Computed values

When CoAsS (P213) is measured, the density is 6330 kg/m³ (cobaltite). Within DFT-r2SCAN, CoAsS (cobalt sulfarsenide) in P2_13, #198 is found to have a D_calc of 6.41 g/cm3, an energy relative to competing phases of 12 meV/atom and an E_coh of 3.99 eV atom⁻¹.
Within a study of an altermagnet's splitting in HSE06 (with r²SCAN's k-mesh correction), NiFeO(AsO4) in C2/c, #15 (remark: from a coarse k-mesh) is found to have an average altermagnetic spin splitting (HSE06) of 0.101 eV.
Within DFT-PBE, LaLu3S4 in Pm-3m, #221 is found to have an atomic volume of 21.2 Å³/atom.
Ba3SrCuO5 in Imm2, #44 was studied in DFT-r2SCAN, where its D_calc equals 5.93 g/cm3, its energy relative to competing phases equals 28 meV/atom and its E_coh equals 5.03 eV atom⁻¹.
Within DFT-r2SCAN, TiVSiGe in Cmm2, #35 is found to have an electronic density of states near the Fermi level (within about 0.2 eV) of 0.596 states/eV per atom, a ⟨vF⟩ of 3.295 10⁵ m/s, a direction-averaged Drude plasma frequency of 4.559 eV and a ⟨ρλ⟩ (orientational average) of 10.32 10⁻¹⁶ Ω m².
KAsH2 in C2, #5 was studied in DFT-HSE06, where its theoretical bandgap energy equals 2.95 eV.
CsLuSnS4 in R-3, #148 was studied in r²SCAN+rVV10, where its modulus of elasticity in shear equals 9 GPa and its Young's modulus (Y) equals 24 GPa.
{Lu6Y6}[Al4Mg2Sc2](Al6Ga4Si2)O48:Ce was studied in ΔSCF with PBEsol, where its emission transition energy equals 2.488 eV.
Within DFT-r2SCAN, GdZnGe in P6_3/mmc, #194 is found to have a bulk elastic modulus of 83 GPa.
In the lab, BaGeF6 (R-3m) shows a volume of 13.63 Å³/atom (diffraction). BaGeF6 in R-3m was studied in r²SCAN, at 300 K with vibrations, where its phonon-corrected volume V at 300 K from the r2SCAN meta-GGA equals 14.12 Å³/atom.
TiSiTe2 in Pmm2, #25 was studied in DFT-r2SCAN, where its DOS(EF) equals 0.392 states/eV per atom.
Cu2CoO3 in Pmmn, #59 was studied in r²SCAN+U+rVV10, where its largest local moment equals 2.55 μ_B, its magnetization equals 0.00 T and its E(lowest non-FM order) − E(FM) equals -93 meV per magnetic atom.
SrBeS4 in P21/c was studied in DFT-PBE, where its ⟨dNN⟩ (Sr site, 6-fold coordination) equals 2.988 Å.
SrSi (strontium monosilicide) in Cmcm, #63 was studied in DFT-PBEsol (remark: without LO-TO splitting), where its highest-frequency Γ mode without LO–TO splitting equals 353 cm^-1.
Within DFT-PBE, Li4YScSi4 in P4/mmm, #123 is found to have an atomic volume of 17.2 Å³/atom.
As measured, unstrained TiO2 (P42/mnm) has a volume of 10.38 Å³/atom (diffraction). rutile titanium dioxide (biaxial ε∥ = -1.5%, (001) plane) was studied in MACE-MPA-0+D3(BJ) (machine-learned potential), where its atomic volume equals 10.3 Å³/atom.
Within DFT-r2SCAN, NpNiB4 in Cmmm, #65 is found to have a formation energy of -0.50 eV atom⁻¹.
Li2MgCdP2 in P-4m2, #115 was studied in the RPA on the volume (on PBEsol's orbitals), where its RPA atomic volume equals 18.20 Å³/atom.
Within DFT (LDA), a 2D slab of InTe (indium monotelluride) in R3m, #160 (N = 3 layers) is found to have an energy of cleavage of 0.17 J/m^2.
B3N2As in I-4m2, #119 was studied in DFT-PBEsol, where its formation energy equals -0.30 eV atom⁻¹.
MgVBrCl3 in P2/m was studied in r²SCAN linear response, Monte Carlo, where its Néel point calculated by the linear-response method equals 239 K.
Within DFT-PBE, NiCu2Al in F-43m, #216 is found to have an electronic density of states near the Fermi level (within about 0.2 eV) of 0.409 states/eV per atom and a ⟨vF⟩ of 8.073 10⁵ m/s.
In experiments on unstrained BN (zincblende, F-43m), the band gap is 6.4 eV (300 K, indirect). Within GW (G0W0 from PBE), c-boron nitride (uniaxial strain ε = +3.6% along [001]) is found to have a theoretical bandgap energy of 5.64 eV.
Within r²SCAN+rVV10, CsGaSnTe4 in C2/c, #15 is found to have a D_calc of 4.49 g/cm3, an energy relative to competing phases of 56 meV/atom and an E_coh of 3.01 eV atom⁻¹.